Simulation summary

Calculations on Co2NiSiO4 in Fmm2 with optB88-vdW (remark: doubtful: the gap is so narrow that the bands may be crossed or inverted) yield a calculated bandgap energy of 0.10 eV. With r2SCAN+D4, we obtain for BiV₂Te₃I in No. 156 an exfoliation energy per unit area of 13.1 meV Å⁻². Calculations on Na₃RhF₆ in No. 14 with r²SCAN yield a me*[010] of 9.1 mₑ, an effective mass mn* for electrons 15° away from the c axis of 13 mₑ and an electron effective mass m* along a direction tilted 15° from the reciprocal axis a* of 17 mₑ. With r²SCAN, we obtain for Gd₃Mg₃AuTl₂ in No. 189 a mean Bader charge on gadolinium atoms of 1.42 e, a mean Bader charge on magnesium atoms of 1.36 e, a mean Bader charge on gold atoms of -3.37 e and a mean Bader charge on thallium atoms of -2.47 e. Calculations on BiU2N2 in I4/mmm with r²SCAN yield a mean Bader charge on bismuth atoms of -1.05 e, a mean Bader charge on uranium atoms of 2.05 e and a mean Bader charge on nitrogen atoms of -1.53 e. Calculations on CrMoSiO₆ in No. 102 (at 300 K) with r2SCAN+U yield a frequency below which phonons contribute 50% of κL of 102 1/cm and a frequency below which phonons contribute 90% of κL of 226 1/cm. Calculations on a (011̄5)-oriented surface of Nb₅Al₂C₃ in No. 166 with r²SCAN yield a surface formation energy of 2.32 J/m². Calculations on ScGaAl2N4 in P-42m (+1% biaxial strain in the (001) plane) with PET-MAD-S 1.6+D3(BJ) (machine-learned potential) yield a cell volume per atom of 11.6 Å³ per atom. With r2SCAN+U, we obtain for Ba4NpTa3O12 in Im-3m a magnitude of the Np spin magnetic moment with spin-orbit coupling of 2.48 μB. With r²SCAN, we obtain for Cr₃Si in No. 223 a shear elastic modulus of 160 GPa, a Young modulus of 352 GPa, a ν of 0.10, a crystallographic density Dx of 6.67 g/cm3, an incompressibility K of 147 GPa and a universal anisotropy index (5G_V/GR + KV/KR − 6) of 0.04. Experimentally, it has a shear modulus of 137 GPa, a Young's modulus of 342 GPa (single crystal, Voigt-Reuss mean of ultrasonic elastic constants), a Poisson's ratio of 0.286 and a density of 6.52 g/cm³ (A15, pycnometric). With r²SCAN, we obtain for LaAgO₃ in No. 57 (at 600 K) a lattice thermal conductivity (κl) along [100] of 3.2 W m⁻¹ K⁻¹, a lattice thermal conductivity κl in the b direction of 3.0 W m⁻¹ K⁻¹ and a lattice thermal conductivity along the c axis of 4.9 W m⁻¹ K⁻¹. Calculations on O on Te's site in MoTe2 in P-6m2 (site 2g at 0 0 0.4, in the growth that favours it most) with r2SCAN+rVV10 with HSE06 band edges yield a defect formation energy E^f for a mid-gap Fermi level of 1.05 eV. With r²SCAN, we obtain for SrLa₂Mg₃ in No. 123 an intraband plasma frequency of 2.70 eV, an rms Fermi velocity ⟨v_F²⟩^(1/2) of 3.39 ×10⁵ m/s, a λ × ρ0 of 24.5 ×10⁻¹⁶ Ω m², a ħω_p,min of 2.38 eV, a largest principal value of ωp of 2.85 eV and a ρ0λ along the best axis of 22.8 ×10⁻¹⁶ Ω m². Calculations on Mn2V3Sb(PO4)6 in P1 with r2SCAN+U yield a mean Mn Bader volume of 11.8 Å3, a mean V Bader volume of 7.8 Å3, a mean Sb Bader volume of 8.7 Å3, a mean P Bader volume of 2.8 Å3 and a mean O Bader volume of 15.5 Å3. With r2SCAN with HSE06's shift, we obtain for zinc germanium silicon tin oxide glass (Ge/(Zn+Ge+Si+Sn) = 0.25, Si/(Zn+Ge+Si+Sn) = 0.13, Sn/(Zn+Ge+Si+Sn) = 0.09) (remark: a learned potential made the glass) a n(633 nm) of 1.876. With GGA-PBEsol, we obtain for Cd₄Zn₃S₅Te₂ in No. 160 (+0.5% biaxial strain in the (0001) plane) a cell volume per atom of 24.8 Å³ per atom.